Compound	Space group	Case	Functional	Remark	Result	expt.
AlWO$_{4}$	Immm, no. 71	temperature: 300	r2SCAN	-	LTC in the direction of easiest heat flow at 300 K from the phonon Boltzmann equation at the r2SCAN level 31.45 W m-1 K-1; average LTC at 300 K excluding isotope scattering, from r2SCAN Boltzmann transport calculations 23.67 W m-1 K-1; four-phonon scattering fraction for heat-carrying modes at 300 K from the Boltzmann transport equation with r2SCAN 4.0 %; phonon mean free path at 50% cumulative lattice thermal conductivity at 300 K (BTE, r2SCAN) 52.7 nm; lattice thermal conductivity κ$_{a}$ at 300 K from r2SCAN BTE calculations 13.65 W m-1 K-1; component of the lattice thermal conductivity tensor along b at 300 K (DFT-r2SCAN, BTE) 25.43 W m-1 K-1	-
orthorhombic magnesium metasilicate perovskite	-	-	r2SCAN	-	LTC in the direction of easiest heat flow at 300 K from the phonon Boltzmann equation at the r2SCAN level 16.50 W m-1 K-1	-
β-yttrium disilicate	C2/m, no. 12	temperature: 300	r2SCAN	-	LTC in the direction of easiest heat flow at 300 K from the phonon Boltzmann equation at the r2SCAN level 10.63 W m-1 K-1; average LTC at 300 K excluding isotope scattering, from r2SCAN Boltzmann transport calculations 8.46 W m-1 K-1; four-phonon scattering fraction for heat-carrying modes at 300 K from the Boltzmann transport equation with r2SCAN 14.3 %; phonon mean free path at 50% cumulative lattice thermal conductivity at 300 K (BTE, r2SCAN) 39.7 nm; lattice thermal conductivity κ$_{a}$ at 300 K from r2SCAN BTE calculations 10.62 W m-1 K-1; component of the lattice thermal conductivity tensor along b at 300 K (DFT-r2SCAN, BTE) 6.35 W m-1 K-1	thermal conductivity 5.4 W/(m K) (295 K)
WMoS$_{4}$	Pmma, no. 51	temperature: 300	r²SCAN+rVV10	-	LTC in the direction of easiest heat flow at 300 K from the phonon Boltzmann equation at the r2SCAN level 101.74 W m-1 K-1; average LTC at 300 K excluding isotope scattering, from r2SCAN Boltzmann transport calculations 67.35 W m-1 K-1; four-phonon scattering fraction for heat-carrying modes at 300 K from the Boltzmann transport equation with r2SCAN 2.9 %; phonon mean free path at 50% cumulative lattice thermal conductivity at 300 K (BTE, r2SCAN) 190.3 nm; lattice thermal conductivity κ$_{a}$ at 300 K from r2SCAN BTE calculations 3.09 W m-1 K-1; component of the lattice thermal conductivity tensor along b at 300 K (DFT-r2SCAN, BTE) 101.74 W m-1 K-1	-
Sr$_{5}$Bi$_{3}$O	Pnma, no. 62	temperature: 300	r²SCAN+rVV10	without scattering by electrons; metallic, and in good metals electrons carry most of the heat; the lattice part leaves out scattering by electrons, so may be too high	LTC in the direction of easiest heat flow at 300 K from the phonon Boltzmann equation at the r2SCAN level 0.67 W m-1 K-1; average LTC at 300 K excluding isotope scattering, from r2SCAN Boltzmann transport calculations 0.59 W m-1 K-1; lattice thermal conductivity κ$_{a}$ at 300 K from r2SCAN BTE calculations 0.52 W m-1 K-1; component of the lattice thermal conductivity tensor along b at 300 K (DFT-r2SCAN, BTE) 0.67 W m-1 K-1; phonon thermal conductivity along the c axis at 300 K from r2SCAN Boltzmann transport calculations 0.57 W m-1 K-1	-
Mg$_{2}$CdTe$_{3}$	Imm2, no. 44	temperature: 300	r²SCAN+rVV10	-	LTC in the direction of easiest heat flow at 300 K from the phonon Boltzmann equation at the r2SCAN level 6.23 W m-1 K-1; average LTC at 300 K excluding isotope scattering, from r2SCAN Boltzmann transport calculations 5.56 W m-1 K-1; four-phonon scattering fraction for heat-carrying modes at 300 K from the Boltzmann transport equation with r2SCAN 18.9 %; phonon mean free path at 50% cumulative lattice thermal conductivity at 300 K (BTE, r2SCAN) 141.3 nm; lattice thermal conductivity κ$_{a}$ at 300 K from r2SCAN BTE calculations 6.23 W m-1 K-1; component of the lattice thermal conductivity tensor along b at 300 K (DFT-r2SCAN, BTE) 4.92 W m-1 K-1	-
6H-SiC	P63mc	temperature: 300, grain: 1	r2SCAN	-	LTC in the direction of easiest heat flow at 300 K from the phonon Boltzmann equation at the r2SCAN level 420.68 W m-1 K-1; average LTC at 300 K excluding isotope scattering, from r2SCAN Boltzmann transport calculations 416.98 W m-1 K-1; four-phonon scattering fraction for heat-carrying modes at 300 K from the Boltzmann transport equation with r2SCAN 1.1 %; phonon mean free path at 50% cumulative lattice thermal conductivity at 300 K (BTE, r2SCAN) 641.9 nm; lattice thermal conductivity κ$_{a}$ at 300 K from r2SCAN BTE calculations 420.68 W m-1 K-1; component of the lattice thermal conductivity tensor along b at 300 K (DFT-r2SCAN, BTE) 420.68 W m-1 K-1	thermal conductivity 490 W/(m K) (6H, single crystal, in the basal plane, 300 K, high purity)